When BaF2 (Fm-3m) is measured, the volume is 19.86 Å³/atom (diffraction). fluorite-type barium fluoride was studied in GGA-PBE, where its mean atomic volume equals 21 Å^3/atom.

Within GLLB-SC, rock-salt strontium sulphide (+1.2% (001) biaxial strain) (remark: doubtful) is found to have an electron effective mass of 0.45 m0.